[HSE06] Zn4Ag4Bi3Sb (space group I4mm) (remark: doubtful: it relaxed to a cell whose proportions differ from the given one's by over 8%): density of states within about 0.4 eV of the Fermi level = 0.282 states/eV per atom
[sX-LDA] Ca4Al3Si (space group Pmm2), neutral H interstitial, 32-atom cell: density of states within about 0.4 eV of the Fermi level = 0.476 states/eV per atom
[r2SCAN+SOC] Y3MoC3 (space group Cmcm), neutral vacancy on the carbon sublattice (V_C) (site 2 of 2), 28-atom cell: density of states within about 0.4 eV of the Fermi level = 0.527 states/eV per atom
[PBEsol] La2SbSe (space group P4/mmm): density of states within about 0.4 eV of the Fermi level = 0.437 states/eV per atom
[PBEsol] La2Pt4NiGa3 (space group P-4m2), neutral Ni-on-Pt antisite (site 3 of 3), 30-atom cell: density of states within about 0.4 eV of the Fermi level = 0.611 states/eV per atom
[LDA] BaPd4O8 (space group R-3m) (remark: doubtful: a missing or small moment may come from starting with too little spin, or none): density of states within about 0.4 eV of the Fermi level = 0.836 states/eV per atom
[PBEsol] CuAu3In8 (space group P422): density of states within about 0.4 eV of the Fermi level = 0.346 states/eV per atom, highest zone-centre vibration of the computed cell = 168.8 cm⁻¹, energy of mixing from AuIn2 and CuIn2 in the I4/mcm structure = -3.401 meV/atom
[LDA] B1 ZrC, sulfur-for-carbon substitution (S_C), 1 in 16: density of states within about 0.4 eV of the Fermi level = 0.206 states/eV per atom
[PBEsol] Hf3Rh2NiInAl2 (space group Cm), neutral Rh vacancy, 27-atom cell: density of states within about 0.4 eV of the Fermi level = 0.535 states/eV per atom
[PBEsol] TiNbV4 (space group F-43m), neutral vanadium-on-titanium antisite, 24-atom cell: density of states within about 0.4 eV of the Fermi level = 1.535 states/eV per atom
[LDA] Mg2Zr4CN (space group P-3m1): density of states within about 0.4 eV of the Fermi level = 0.680 states/eV per atom
[rSCAN] LaYSc2Sb2 (space group Imma): density of states within about 0.4 eV of the Fermi level = 0.902 states/eV per atom
[r2SCAN+SOC] Y5Pt2Ag (space group I4/mcm), neutral vacancy on the platinum sublattice (V_Pt), 32-atom cell: density of states within about 0.4 eV of the Fermi level = 0.994 states/eV per atom
[PBEsol] Ti5C3P2 (space group R-3m), neutral vacancy on the titanium sublattice (V_Ti) (site 2 of 3), 40-atom cell: density of states within about 0.4 eV of the Fermi level = 0.412 states/eV per atom
[r2SCAN] Sc4SeS2 (space group R-3m), neutral vacancy on the scandium sublattice (V_Sc) (3-fold site), 28-atom cell: density of states within about 0.4 eV of the Fermi level = 0.624 states/eV per atom
[LDA] AuCu6In2 (space group C2/m): density of states within about 0.4 eV of the Fermi level = 0.279 states/eV per atom
[r2SCAN] Zr2Ge (space group P-62m): density of states within about 0.4 eV of the Fermi level = 0.633 states/eV per atom
[r2SCAN] TaNb2Mo8 (space group C2/m): density of states within about 0.4 eV of the Fermi level = 0.503 states/eV per atom
[HSE06] Co3GaAl2 (space group P4/mmm): density of states within about 0.4 eV of the Fermi level = 0.287 states/eV per atom
[r2SCAN] Ba3Sr3Ir3Al2Ga (space group Cm), -1.6% uniaxial strain along [010]: density of states within about 0.4 eV of the Fermi level = 0.760 states/eV per atom, energy relative to the unstrained cell = 1.286 meV/atom, uniaxial stress, positive in tension = -0.729 GPa
[mBEEF] Zn4Se5O3 (space group P-43m): density of states within about 0.4 eV of the Fermi level = 0.958 states/eV per atom
[WC] LaCoNiGa5 (space group Imm2): density of states within about 0.4 eV of the Fermi level = 0.426 states/eV per atom
[r2SCAN] TaCr2 (space group Fd-3m), Na substituting for Ta, 1 in 8: density of states within about 0.4 eV of the Fermi level = 0.703 states/eV per atom
[PBEsol] La2ZnIrO6 (space group P21/c): density of states within about 0.4 eV of the Fermi level = 0.531 states/eV per atom, spin polarisation near the Fermi level = -29.72 %, largest spin moment on one atom = 0.520 μB; vs measured: ordered moment = 0.87 μB (monoclinic double perovskite, for Ir, 1.8 K, neutron powder diffraction)